CdTe / G0W0 from r2SCAN / least direct gap by G0W0 from r2SCAN: 1.80 eV / excess of the least direct gap over the band gap by G0W0 from r2SCAN: 0.00 eV [measured: band gap 1.5 eV (sphalerite, at Γ)]
zircon-type ScVO<sub>4</sub> / G0W0 from r2SCAN / least direct gap by G0W0 from r2SCAN: 4.68 eV / excess of the least direct gap over the band gap by G0W0 from r2SCAN: 0.00 eV [measured: optical gap 3.49 eV (77 K, lowest band of the luminescence excitation spectrum)]
Mg<sub>2</sub>HgSe<sub>3</sub> (Cc), start: r²SCAN / G0W0 from r2SCAN / least direct gap by G0W0 from r2SCAN: 2.74 eV / excess of the least direct gap over the band gap by G0W0 from r2SCAN: 0.00 eV
Li<sub>2</sub>CdGeS<sub>4</sub> (Pmn2<sub>1</sub>), start: r²SCAN / G0W0 from r2SCAN / least direct gap by G0W0 from r2SCAN: 4.24 eV / excess of the least direct gap over the band gap by G0W0 from r2SCAN: 0.00 eV [measured: band gap 3.1 eV (powder, diffuse reflectance)]